According to r²SCAN+D4, Hg3Sb2F12 [P-1] has an energy above competing phases of 53 meV/atom.
According to r2SCAN meta-GGA, BiSnNa [P63mc] has a formation energy of -0.24 eV per atom.
According to r2SCAN meta-GGA, Ni2LuSi3 [I4/mmm] (remark: the magnetic order is undecided) has a largest atomic moment of 0.36 μB, a magnetisation of 0.00 T, a size of the spin polarisation at Fermi level of 0.0 % and a lead of parallel spins over the best other order of -0.6 meV per magnetic atom.
According to GGA-PBEsol, Al2BiLaO6 [P42/mcm] (ε_[100] = +1%, uniaxial) has a calculated smallest direct gap of 2.944 eV.
According to DFT-LDA, Pd4SrLi(0 1 0) [Cmmm] has a work function of 2.35 eV.
At the r²SCAN+rVV10 level, Y2GeCl2 [R-3m] shows a volume of 26.3 Å³ per atom.
At the r²SCAN, for the best-conducting or the mean polarisation level, ScHfN2 [P4/mmm] shows an energy of the lowest plasmon for the best-conducting or the mean polarisation of 2.53 eV.
According to r²SCAN, a crystal of SnS grown at anion share 1 and a temperature of 300 °C, with silver doping of 10^19.1 per cm³ has a log10 of the holes per cm³ of 19.50, an acceptor level of 0.00139 eV, a log10 of the compensating charge per cm³ of 12.52 and a supersaturation of 0.0193 eV.
According to GGA-PBEsol, GaAl2N3 [I-4m2] has a volume of 10.8 Å³ per atom.
According to r2SCAN meta-GGA, BiRhGdH2 [P63/mmc] has a formation energy of -0.56 eV per atom.
At the r²SCAN+U level, Sr2FeAuO6 [C2/m] shows a density of 7.06 g/cm³ and an energy above competing phases of 73 meV/atom.
According to GGA-PBEsol, antifluorite Mg2Si (under biaxial strain of -1% in the (110) plane) (remark: doubtful: the gap is so narrow that the bands may be crossed or inverted) has a calculated smallest direct gap of 1.919 eV. Experimentally, unstrained Mg2Si (fluorite, Fm-3m) has a smallest direct gap of 2.1 eV (Γ15 to Γ1 transition, from optical spectra).
According to r2SCAN meta-GGA, ZnRh8 [I4/mmm] has a density of 11.88 g/cm³, an energy above competing phases of 57 meV/atom, a cohesive energy of 5.02 eV/atom and a states at Fermi level of 1.21 per eV per atom.
At the GGA-PBEsol level, Li [Im-3m] (started as I-43d) shows a volume of 20.1 Å³ per atom. Measurements on it find a volume of 21.61 Å³/atom (293 K, diffraction).
At the r2SCAN meta-GGA level, MoCoP [Pnma] shows a bulk modulus of 265 GPa.
According to HSE06 hybrid DFT, LuLi5S4 [P-42m] has a calculated band gap of 4.19 eV.
At the r²SCAN+rVV10 level, MnUPN [P4/nmm] shows a formation energy of -1.25 eV per atom.
At the r2SCAN meta-GGA level, UIr2Si2 [I4/mmm] shows a net magnetic moment of 0.00 μB per atom.
At the rigid-ion Morse (force field) level, rutile SnO2 (under biaxial strain of -4.5% in the (001) plane) shows an energy relative to the unstrained cell of 67.01 meV/atom and a mean in-plane stress, positive in tension of -21.07 GPa.
At the GGA-PBEsol level, wurtzite BN (-3.6% biaxial strain in (10-10), no Poisson relaxation) shows a mean distance to the nearest neighbour of 1.520 Å, a shortest distance from B to its first shell of neighbours of 1.520 Å and a longest distance from B to its first shell of neighbours of 1.543 Å.
According to r²SCAN+rVV10, TaNS [P63mc] has a volume of 16.6 Å³ per atom.
At the GGA-PBEsol level, YSc2GaN4 [Cmmm] shows a lowest optical phonon at the zone centre (negative if imaginary) of 59.21 cm⁻¹.
At the r²SCAN+rVV10 level, CdBa [Pm-3m] shows a calculated band gap of 0.00 eV.
According to AM05, CsBr2F [P4/mmm] (+3% biaxial strain in (001), no Poisson relaxation) has an energy relative to the unstrained cell of 5.044 meV/atom and a mean in-plane stress, positive in tension of 0.727 GPa.
At the r2SCAN meta-GGA level, Li3VO4 [P63mc] (remark: without LO-TO splitting) shows a highest zone-center phonon frequency of 844 cm⁻¹. Experiment gives Li3VO4 (Pmn21) a highest zone-centre phonon of 884 cm⁻¹ (powder, infrared absorption).
At the DFT-LDA level, Pt3CuAl8 [R-3m] shows a net magnetic moment of 0.00 μB per atom.
At the GGA-PBE level, ordered WSe1.25Te0.75 [Cm] (applied [100]–[010] shear of +3.6%) (remark: doubtful) shows a hole mass (harmonic mean over directions) of 0.965 m_e.
According to GGA-PBEsol, HgPbF4 [P4/mmm] has a shear modulus (Hill average) of 12.48 GPa, a Young's modulus (Hill average) of 35.78 GPa, a highest zone-centre vibration of the computed cell of 345.7 cm⁻¹ and a Poisson's ratio (Hill average) of 0.433.
At the GGA-PBEsol level, beta-Lu2Si2O7 shows a net magnetic moment of 0.00 μB per atom.
According to r2SCAN meta-GGA, In4Sn [R3m] has a net magnetic moment of 0.00 μB per atom.
According to DFT-LDA, ordered PbTe0.75S0.25 [Pm-3m] has a volume of 30.3 Å³ per atom.
At the GGA-PBE level, Nb2KRbO6 [P4mm] (1/1 superlattice) shows a volume of 16.3 Å³ per atom.